Formula  Symmetry  Method  Remark  ΔH_f [eV/atom]  experimental value
titanium gallium antimonide Ti2GaSb3  P-4m2, No. 115  GGA-PBEsol  -  -0.45  -
ordered RbLiSe0.5S0.5  P4mm, No. 99  r2SCAN+rVV10  -  -1.40  -
LaNiSb  P63/mmc  r2SCAN+rVV10  -  -0.97  -
aluminum plutonium fluoride AlPuF6  Fm-3m, No. 225  r²SCAN  -  -3.94  -
Li-Sc-Au-Al compound LiScAuAl  F-43m, No. 216  DFT-LDA  doubtful: it includes the strain energy of another functional's geometry  -0.74  -
Mg-Bi compound MgBi  C2/m, No. 12  r2SCAN+rVV10  -  -0.15  -
MnPt2Zn  P4/mmm  r²SCAN  -  -0.68  -
ordered Mo0.5W0.5Pt2  C2/m, No. 12  HSE  doubtful: it includes the strain energy of another functional's geometry  -0.41  -
calcium zinc nitride CaZn2N2  P-3m1, No. 164  GGA-PBEsol  -  -0.49  -
β-ruthenium tetraphosphide  P-1, No. 2  r²SCAN  -  -0.53  -
K3Nb2AsSe11  Cc, No. 9  GGA-PBE  -  -0.74  -
Y-Ru-Ga compound Y2Ru3Ga5  Ibam, No. 72  r²SCAN  -  -0.58  -
PdCuIn4  I422  SCAN+rVV10  -  -0.24  -
ordered Hg0.125Mg0.875S0.75Se0.25  P3m1, No. 156  SevenNet-l3i5 (machine-learned potential)  -  -1.20  -
nickel aluminum silicide Ni12Al3Si  P4/mmm, No. 123  r²SCAN  -  -0.43  -
Bi3SbSe3Te3  R3m, No. 160  PET-MAD-S 1.6+D3(BJ) (machine-learned potential)  -  -0.34  -
RbPuO3Cl  P21/m  r²SCAN  -  -2.53  -
Cu3Au-type PtCu3  -  MACE-MPA-0 (a learned potential that was trained on PBE), at its own relaxed structure and not DFT's  -  -0.14  formation enthalpy = -43.19 kJ/mol, or -0.1119 eV/atom (powder, direct synthesis calorimetry)
Li2SrPH  Cmcm, No. 63  r²SCAN  -  -0.87  -
barium rhodium silicide BaRhSi3  I4mm, No. 107  HSE  -  -0.59  -
Pd3Al  P63/mmc  MACE-MPA-0 (machine-learned potential)  -  -0.62  -
WPO5  C2/c  optPBE-vdW  doubtful: it includes the strain energy of another functional's geometry  -2.23  -
BiSbO4  I41/a  r2SCAN+D3(BJ)  -  -1.43  -
cerium monosilicide (CeSi)  Pnma, No. 62  vdW-DF2  -  -0.54  -